Simulation summary

DFT-HSE06 gives calcite-type GaBO3 a high-frequency dielectric constant of 3.35, a lowest optical phonon frequency at Γ of 220 1/cm and a max. Gamma-point phonon frequency (incl. LO/TO splitting) of 1444 1/cm.

DFT-r2SCAN predicts that ZnSeS2 (space group Ama2, #40) has a high-frequency dielectric constant of 6.82, a lowest optical phonon frequency at Γ of 39 1/cm, a max. Gamma-point phonon frequency (incl. LO/TO splitting) of 374 1/cm and a Pekar factor 1/ε∞ − 1/ε_0 of 0.0430.

DFT-r2SCAN predicts that OsAsP (space group Pmn21, #31) has a high-frequency dielectric constant of 16.96.

DFT-r2SCAN gives Cu3TaTe3Se (space group R3m) a high-frequency dielectric constant of 7.97, a lowest optical phonon frequency at Γ of 64 1/cm, a max. Gamma-point phonon frequency (incl. LO/TO splitting) of 272 1/cm and a Pekar factor 1/ε∞ − 1/ε_0 of 0.0046.

DFT-r2SCAN gives PbMgSe2 (space group R-3m, #166) a high-frequency dielectric constant of 9.31, a lowest optical phonon frequency of 59 1/cm, a max. Gamma-point phonon frequency (incl. LO/TO splitting) of 275 1/cm and a total bandwidth of hyperbolic dispersion of 161 1/cm.

DFT-r2SCAN gives LiSbP2Se6 (space group P21, #4) a high-frequency dielectric constant of 7.13, a lowest optical phonon frequency at Γ of -17 1/cm and a max. Gamma-point phonon frequency (incl. LO/TO splitting) of 529 1/cm.

DFT-r2SCAN gives BiMg2VO6 (space group Cmcm, #63) a high-frequency dielectric constant of 3.73, a lowest optical phonon frequency at Γ of -26 1/cm and a max. Gamma-point phonon frequency (incl. LO/TO splitting) of 983 1/cm.

DFT-r2SCAN gives K3AuTe2 (space group R-3c, #167) a high-frequency dielectric constant of 3.95.

DFT-r2SCAN predicts that BaAgBr3 (space group Cmcm, #63) has a high-frequency dielectric constant of 3.98.

DFT-PBEsol predicts that PaO(IO4) (space group Pna21, #33) has a high-frequency dielectric constant of 6.11, a lowest optical phonon frequency at Γ of 38 1/cm, a max. Gamma-point phonon frequency (incl. LO/TO splitting) of 765 1/cm, an ionic dielectric constant ε_ion of 33.9 and a mean polar phonon frequency of 127 1/cm.

DFT-r2SCAN predicts that Li2B4O7 (space group I41cd, #110) has a high-frequency dielectric constant of 2.51, a lowest optical phonon frequency of 100 1/cm, a max. Gamma-point phonon frequency (incl. LO/TO splitting) of 1506 1/cm and a Pekar factor 1/ε∞ − 1/ε_0 of 0.236.

DFT-r2SCAN predicts that CsYZnTe3 (space group Cmcm, #63) has a high-frequency dielectric constant of 6.07.

DFT-r2SCAN gives CaHAsO4 (space group P1, #1) a high-frequency dielectric constant of 2.89, a lowest optical phonon frequency at Γ of 69 1/cm, a max. Gamma-point phonon frequency (incl. LO/TO splitting) of 2853 1/cm and a mean polar phonon frequency of 184 1/cm.

DFT-r2SCAN gives Sc2ZrO5 (space group Cmcm) a high-frequency dielectric constant of 3.97, a lowest optical phonon frequency at Γ of 117 1/cm, a max. Gamma-point phonon frequency (incl. LO/TO splitting) of 827 1/cm and a mean polar phonon frequency of 344 1/cm.

DFT-r2SCAN gives NaLiSO4 (space group I-4, #82) a high-frequency dielectric constant of 2.07, a lowest optical phonon frequency of 108 1/cm, a max. Gamma-point phonon frequency (incl. LO/TO splitting) of 1200 1/cm and a Pekar factor 1/ε∞ − 1/ε_0 of 0.256.

DFT-r2SCAN predicts that TiPN3 (space group Cc) has a high-frequency dielectric constant of 6.31, a lowest optical phonon frequency at Γ of 177 1/cm and a max. Gamma-point phonon frequency (incl. LO/TO splitting) of 1153 1/cm.

DFT-r2SCAN predicts that LuBeF5 (space group C2/c, #15) has a high-frequency dielectric constant of 1.95, a lowest optical phonon frequency at Γ of 52 1/cm and a max. Gamma-point phonon frequency (incl. LO/TO splitting) of 938 1/cm.

DFT-r2SCAN predicts that NaBrCl4 (space group P4/mbm, #127) has a high-frequency dielectric constant of 3.71, a lowest optical phonon frequency of 22 1/cm, a max. Gamma-point phonon frequency (incl. LO/TO splitting) of 329 1/cm and a frequency of Na vibrating in phase with its periodic images of 89 1/cm.

DFT-r2SCAN gives defect chalcopyrite HgGa2S4 a high-frequency dielectric constant of 6.07, a lowest optical phonon frequency at Γ of 54 1/cm and a max. Gamma-point phonon frequency (incl. LO/TO splitting) of 387 1/cm.

DFT-r2SCAN predicts that SbI3 (space group Cc, #9) has a high-frequency dielectric constant of 7.17. Experiment gives SbI3 (R-3) an electronic permittivity of 4.4 (along c).

DFT-r2SCAN gives BiGaO3 (space group R3c, #161) a high-frequency dielectric constant of 5.52, a lowest optical phonon frequency at Γ of 81 1/cm, a max. Gamma-point phonon frequency (incl. LO/TO splitting) of 690 1/cm and a mean polar phonon frequency of 135 1/cm.

DFT-r2SCAN gives Tl2Sn2Te3 (space group C2/m, #12) a high-frequency dielectric constant of 21.99.

DFT-r2SCAN predicts that Cs2HfF6 (space group P-3m1, #164) has a high-frequency dielectric constant of 2.23, a lowest optical phonon frequency of 57 1/cm, a max. Gamma-point phonon frequency (incl. LO/TO splitting) of 581 1/cm, a total bandwidth of hyperbolic dispersion of 115 1/cm and an ω_min of the polar optical modes of 66 1/cm.

DFT-r2SCAN predicts that TlAgTe (space group Pnma, #62) has a high-frequency dielectric constant of 14.72, a lowest optical phonon frequency at Γ of 22 1/cm and a max. Gamma-point phonon frequency (incl. LO/TO splitting) of 128 1/cm.

DFT-r2SCAN predicts that Na2LiGaF6 (space group R3) has a high-frequency dielectric constant of 1.99, a lowest optical phonon frequency at Γ of 52 1/cm, a max. Gamma-point phonon frequency (incl. LO/TO splitting) of 582 1/cm and a mean polar phonon frequency of 72 1/cm.

DFT-r2SCAN gives RbZn2Cl5 (space group P31m, #157) a high-frequency dielectric constant of 2.80.

DFT-r2SCAN predicts that CaPb2O3 (space group I4/mmm) has a high-frequency dielectric constant of 7.16, a lowest optical phonon frequency of -114 1/cm and a max. Gamma-point phonon frequency (incl. LO/TO splitting) of 515 1/cm.

DFT-r2SCAN gives PbIF (space group P4/nmm, #129) a high-frequency dielectric constant of 5.47.

DFT-r2SCAN gives NaMgF3 (space group R3c, #161) a high-frequency dielectric constant of 1.89, a lowest optical phonon frequency of 89 1/cm, a max. Gamma-point phonon frequency (incl. LO/TO splitting) of 600 1/cm and a Pekar factor 1/ε∞ − 1/ε_0 of 0.394.

DFT-r2SCAN predicts that Pb3(CO3)2F2 (space group C2, #5) has a high-frequency dielectric constant of 3.68.

DFT-r2SCAN predicts that KInF4 (space group Cmc21, #36) has a high-frequency dielectric constant of 2.01, a lowest optical phonon frequency at Γ of 40 1/cm, a max. Gamma-point phonon frequency (incl. LO/TO splitting) of 569 1/cm and a mean polar phonon frequency of 93 1/cm.

DFT-r2SCAN predicts that Zr(CN2)2 (space group C2/m, #12) has a high-frequency dielectric constant of 5.10.